TiCo7 (Fm-3m)
functional: r²SCAN
crystallographic density Dx: 8.44 g/cm^3
cohesive energy Ec: 4.77 eV per atom
DOS(EF): 0.49 per eV per atom

cesium cobalt iron oxide (CsCoFeO₄) (I-4, tetragonal)
functional: r²SCAN+rVV10
calculated minimum vertical gap between the valence and conduction bands: 1.28 eV

barium copper magnesium sulfide (Ba₂Cu₂MgS₄) (Fddd, orthorhombic)
functional: r²SCAN+rVV10
crystallographic density Dx: 4.56 g/cm^3
ΔE vs. competing phases: 417 meV atom⁻¹
cohesive energy Ec: 4.12 eV per atom

BiBO3 (R-3c)
functional: r²SCAN+rVV10
atomic volume: 12.9 Å3/atom
experiment: BiBO3 (P21/c): volume = 13.07 Å³/atom (diffraction)

potassium tetrabromoplatinate (P4/mmm, tetragonal)
functional: r²SCAN+rVV10
atomic volume: 32.5 Å3/atom

ReGa3 (Pnma)
functional: r²SCAN
root mean square Fermi velocity: 3.20 10⁵ m/s

silver rhenium oxide (Ag₃ReO₅) (R-3, rhombohedral)
functional: r²SCAN
crystallographic density Dx: 6.47 g/cm^3
ΔE vs. competing phases: 129 meV atom⁻¹
cohesive energy Ec: 4.24 eV per atom
DOS(EF): 0.10 per eV per atom

half-Heusler TiNiSi, at 10 GPa
functional: HSE
calculated Eg^dir: 1.800 eV

tetragonal WSi2 (I4/mmm), -0.75% biaxial strain in the (100) plane
functional: GGA-PBE
min. optical phonon freq. at Γ (imag. as negative): 257.2 1/cm

CoAgAl2 (P4/mmm), (110) surface, 4.0 Å film
functional: DFT-LDA
remark: doubtful: it includes the strain energy of another functional's geometry
γ_surf: 1.92 J m-2

Li7N2Cl (Cmmm)
functional: r²SCANh
calculated band gap: 2.74 eV

lanthanum manganese aluminum oxide (La₂MnAlO₆) (C2/m, monoclinic)
functional: r²SCAN+U
maximum on-site magnetic moment: 3.30 Bohr magnetons
μ_0M_s: 0.00 T
energy of the lowest non-ferromagnetic order relative to the ferromagnetic state: -3.8 meV per magnetic atom

LiHg2AlCl6 (P1)
functional: r²SCAN+rVV10
ΔHf: -1.45 eV per atom

hcp zinc
functional: DFT-LDA
density of states N(E) averaged over approximately EF ± 0.2 eV: 0.194 states/eV per atom
average vF: 14.60 10⁵ m/s

rubidium sodium zirconium fluoride (RbNaZrF₆) (P3m1, trigonal)
functional: GGA-PBEsol
magnetic moment per atom: 0.00 μB/atom

silicon dioxide (I4₁/amd, tetragonal)
functional: PET-MAD-S 1.6 (machine-learned potential)
energy relative to the rutile phase: 74.52 meV atom⁻¹

B3 aluminum antimonide, under uniaxial strain of +2.25% in the [111] direction, other dimensions fixed
functional: PBE+D3(BJ)
hole eff. mass (directional harmonic avg.): 0.174 mₑ
experiment: unstrained AlSb (F-43m): hole mass = 0.4 m_e (mean value)

Ca₃S₂Se (P-6m2, hexagonal), (11-20) facet, thickness t = 8.0 Å
functional: GGA-PBEsol
calculated band gap: 2.20 eV

Rh₄Ga intermetallic (I4/m, tetragonal)
functional: GGA-PBE
ΔHf: -0.25 eV per atom

NaMgSb (P4/nmm), -3.6% biaxial strain in the (001) plane, other dimensions held
functional: MS2
strain energy: 19.78 meV atom⁻¹
half-trace of the in-plane stress tensor (compression negative): -3.040 GPa

lithium lanthanum antimonide (Li₃La₃Sb₄) (I-43d, cubic)
functional: a learned potential, which relaxed it where DFT didn't
volume V from ML-potential-only geometry optimization: 24.46 Å3/atom
formation energy (MLIP relaxation, no DFT): -1.007 eV per atom
energy above hull after MLIP-only relaxation: 168 meV atom⁻¹

beryllium mercury sulfide (BeHgS₂) (P-4m2, tetragonal)
functional: PET-OMAD-S (machine-learned potential)
ΔHf: -0.58 eV per atom

Li2MgTh2N4 (R-3m)
functional: HSE06+D3
calculated band gap: 2.96 eV

Ra₃BiBO₃ (P-42₁m, tetragonal), (1 0 0) facet
functional: r²SCAN+rVV10
γ_surf: 0.59 J m-2

titanium tantalum niobium carbide (TiTa₂NbC₄) (I-4m2, tetragonal)
functional: PET-OMAD-S (machine-learned potential)
ΔHf: -0.78 eV per atom

rubidium lutetium indium oxide (Rb₃Lu₂InO₆) (Cm, monoclinic)
functional: HSE
calculated minimum vertical gap between the valence and conduction bands: 4.60 eV
crystallographic density Dx: 6.99 g/cm^3
ΔE vs. competing phases: 44 meV atom⁻¹

HfGeTe₃ (P2₁/m, monoclinic)
functional: r²SCAN+rVV10
magnetic moment per atom: 0.00 μB/atom

orthorhombic platinum silicide
functional: optB88-vdW
remark: doubtful: it includes the strain energy of another functional's geometry
ΔHf: -0.56 eV per atom
experiment: formation enthalpy = -0.62 eV/atom (298.15 K)

Li₂BaGeO₄ (P6₃cm, hexagonal)
functional: DD-r²SCANH with spin-orbit coupling
DD-r²SCANH Eg(min. direct) − Eg(fundamental): 0.06 eV

ZrI2 (R-3)
functional: HSE
calculated minimum vertical gap between the valence and conduction bands: 0.85 eV
experiment: ZrI2 (α (β-MoTe2 type), P21/m): band gap = 0.1 eV (approximate, electrical)

strontium molybdenum selenide (SrMoSe₄) (I4₁/a, tetragonal)
functional: PET-OMAD-S (machine-learned potential)
incompressibility: 34 GPa

GeSiO4 (Cmmm), (010) surface, 12.3 Å film
functional: HSE06@PBE
calculated band gap: 4.06 eV